Simulation summary

[DFT (PBE)] calcium metavanadate (CaV₂O₆) (space group C2/m) (remark: it relaxed far from the starting structure): lattice constant a = 10.805 Å, b lattice parameter = 3.652 Å, cell parameter along the c axis = 7.245 Å, unit cell parameter beta = 100.62 deg; vs lab value: a = 10.063, b = 3.674, c = 7.04 Å (powder, synchrotron X-ray diffraction, on the paper's own axes)
[r2SCAN meta-GGA] Na₂PdTeO₆ (space group P3̄1c): zz component of the Na electric-field-gradient tensor in its principal axis system = -0.23 ×10²¹ V/m², η_Q(Na) = 0.00, absolute value of the nuclear quadrupole coupling constant of sodium = 0.569 MHz, highest nuclear quadrupole resonance frequency of sodium = 0.284 MHz, zz component of the Te electric-field-gradient tensor in its principal axis system = 4.85 ×10²¹ V/m², η_Q(Te) = 0.00
[LAK] LaCu2Ga3 (space group P6/mmm): D(E) averaged from about 0.2 eV below to about 0.2 eV above E_F = 0.280 states/eV per atom
[r2SCAN meta-GGA] NbRuRhPt (space group Pmmm): electrical resistivity at 300 K = 9.8 μΩ·cm
[r2SCAN meta-GGA] CaPb₂UO₆ (0 1 0) (space group P2₁/c), O-terminated, with O beneath, from the bulk band edges: surface electron affinity χ = 3.96 eV
[r2SCAN meta-GGA] FeBe₅ (space group F4̄3m): R(450 nm) = 50 %, R(550 nm) = 47 %, R(633 nm) = 49 %, R(650 nm) = 50 %
[r²SCAN+U] PbCd₂Ni₆Te₃O₁₈ (space group P6₃/m): minimum Te–O interatomic distance = 1.91 Å, minimum Ni–O interatomic distance = 2.03 Å, minimum Cd–O interatomic distance = 2.23 Å, minimum Pb–O interatomic distance = 2.66 Å
[r²SCAN+rVV10] Rb₃HPo (space group Pm3̄m): zz component of the Rb electric-field-gradient tensor in its principal axis system = -3.17 ×10²¹ V/m², η_Q(Rb) = 0.00, absolute value of the nuclear quadrupole coupling constant of rubidium = 10.2 MHz, highest nuclear quadrupole resonance frequency of rubidium = 5.12 MHz, zz component of the H electric-field-gradient tensor in its principal axis system = 0.00 ×10²¹ V/m², zz component of the Po electric-field-gradient tensor in its principal axis system = 0.00 ×10²¹ V/m²
[r2SCAN meta-GGA] RbAg₂ZnF₅ (space group Immm): heat of formation = -2.04 eV atom⁻¹
[DFT (PBEsol)] InGa₅Al₂P₂As₆ (space group Fmm2): reciprocal of the direction-averaged inverse hole effective mass = 0.134 m_e
[r2SCAN meta-GGA] Mg8RhPd2 (space group C2/m): interband imaginary permittivity ε″ at 3 eV = 6.9, interband imaginary permittivity ε″ at 5 eV = 3.2
[evGW0@r²SCAN] In₂BiSbS₂ (space group Cm): calculated bandgap = 1.58 eV
[r2SCAN meta-GGA] HoMo₃B₇ (space group Pnma): heat of formation = -0.60 eV atom⁻¹
[r2SCAN meta-GGA] δ-niobium dihydride: interband imaginary permittivity ε″ at 3 eV = 14, interband imaginary permittivity ε″ at 5 eV = 4.8
[r2SCAN meta-GGA] parkerite-type Rh₃Bi₂Se₂: zz component of the Se electric-field-gradient tensor in its principal axis system = 8.08 ×10²¹ V/m², η_Q(Se) = 0.71
[r2SCAN meta-GGA] NaBa₃PaO₆ (space group R3̄c), at 300 K: lattice thermal conductivity (k_L) = 2.3 W/(m·K), lattice thermal conductivity without isotope scattering = 2.3 W/(m·K), lattice thermal conductivity including grain-boundary scattering (100 nm grains) = 1.8 W/(m·K), lattice component of thermal diffusivity = 1.1 mm²/s, ρc_v = 2.01 MJ/(m³ K), mode-heat-capacity-weighted average anharmonic linewidth as a percentage of frequency = 5.0
[HSE06 hybrid DFT] TlAlTiO₄ (space group Imm2): calculated bandgap = 4.55 eV
[RPA+ on r²SCAN's orbitals] orthorhombic yttrium fluoride, interstitial boron diffusion, q = -1, unpaired electrons: 2 (remark: In HSE06 the form with 0 unpaired electrons is 0.13 eV lower, and its own barrier is 1.29 eV; this method missed its lab check): E_mig (within the (1 0 0) plane) = 1.07 eV
[r2SCAN meta-GGA] TiRu₄Al₃ (space group I4/mmm): colour parameter L* = 69, CIELAB a* (+ red, − green) = 1, colour coordinate b* = -7, chroma (C*_ab) = 7
[r²SCAN+rVV10] Sb₂Te(0001)/trigonal Si₃N₄(101̄0) stack: shortest interfacial contact distance = 2.05 Å, dipole potential step across the interface = 0.27 eV
[HISS] Rh₂ZnIn (space group P4/mmm), -1% biaxial strain in the (110) plane: volume per atom = 14.5 Å³/atom
[r2SCAN meta-GGA] double perovskite Ba₂ZnUO₆ (1 1 1), another cut (remark: may be polar): surface formation energy = 1.38 J m-2
[DD-r²SCANH] silver aluminum selenide (AgAlSe₂) (space group P3m1): calculated bandgap = 2.00 eV; vs lab value: AgAlSe2 (I-42d): band gap = 2.5 eV
[r²SCAN+rVV10] Si₂CN₄(100)/TiAl(101) stack (remark: an idealized interface; this method failed its lab check): relaxed-ion A/C of the interface = -1.7 m²/F, interface contribution to EOT (relaxed ions) = -0.6 Å